Computed values

[r2SCAN] SrZnOTe (P63mc): hole effective mass in the ab plane = 0.50 m_0, hole effective mass along the c axis = 4.4 m_0
[r2SCAN] AgCaSb (#216): V/N = 26.2 A^3/atom [experiment: AgCaSb (Pnma): volume = 24.75 Å³/atom (diffraction)]
[r2SCAN] Al3Ag8 (#12): B0 = 109 GPa
[r2SCAN+rVV10] Nb3Te4S2 (#12): E_exfol = 23.9 meV/Å^2
[r2SCAN] BiZrSc (#129): elastic shear modulus = 32.7 GPa, modulus of elasticity in tension = 86.6 GPa, Poisson's ratio (μ) = 0.32, volumetric mass density = 7.82 g cm⁻³, inverse volume compressibility = 79.9 GPa, Ranganathan–Ostoja-Starzewski anisotropy index = 1.2
[HSE06 with spin–orbit coupling] BeZnSe2 (#122), electrons in the conduction band: maximum power factor divided by relaxation time at room temperature with a Seebeck coefficient magnitude of at least 100 μV/K = 4.8 ×10¹⁰ W/(m K² s), maximum power factor divided by relaxation time at 600 K with a Seebeck coefficient magnitude of at least 100 μV/K = 26 ×10¹⁰ W/(m K² s)
[G0W0@r2SCAN (with r2SCAN's spin-orbit coupling added)] AlCa3As3 (#62): calculated spin-orbit-corrected G0W0 minimum direct gap = 1.73 eV, calculated ΔEg (direct minus fundamental, SOC-corrected G0W0) = 0.00 eV
[HSE06] Zn3TeSe2 (#9): calculated smallest valence-to-conduction band separation at the same k-point = 2.27 eV
[r2SCAN+rVV10] TaCu3Te2Se2 (#35): net magnetic moment μ = 0.00 μB/atom
[r2SCAN] Zn2Zr (#191): mean net atomic charge of Zr from Bader analysis = 1.38 e, mean net atomic charge of Zn from Bader analysis = -0.69 e
[HISS] TiZn (P4/nmm): calculated bandgap = 0.00 eV
[r2SCAN] MoSeI (#216): V/N = 24.9 A^3/atom
[r2SCAN] GaAuHf6 (#200): free-carrier plasma frequency = 3.07 eV, square root of the mean-square Fermi velocity = 2.97 ×10⁵ m/s, ρ0λ product = 17.4 ×10⁻¹⁶ Ω m², transport spin polarization Pt = 1 %
[r2SCAN with spin–orbit coupling] FeGa3 (iron trigallide) (#136) (remark: The undoped crystal's own electrons and holes change the coefficient by 10 μV/K or more up to 10¹⁹ per cm³ at 600 K and up to 10²⁰ at 900 K, and the second set's often at heavier doping and lower temperature too. Those values, of which some even have their sign reversed, hang on the gap, and on giving electrons and holes the same relaxation time. HSE06 gives these bands a gap of 0.94 eV): thermoelectric power of the undoped crystal at room temperature with density-of-states scattering = -540 μV K⁻¹, thermoelectric power of the undoped crystal at 600 K with density-of-states scattering = -173 μV K⁻¹, thermoelectric power of the undoped crystal at 900 K with density-of-states scattering = -116 μV K⁻¹
[r2SCAN] SnRhTm (#189) (remark: 4f levels left out): calculated bandgap = 0.00 eV
[B1WC] VS2H (#160), +3% uniaxial strain parallel to [1-100]: calculated bandgap = 1.79 eV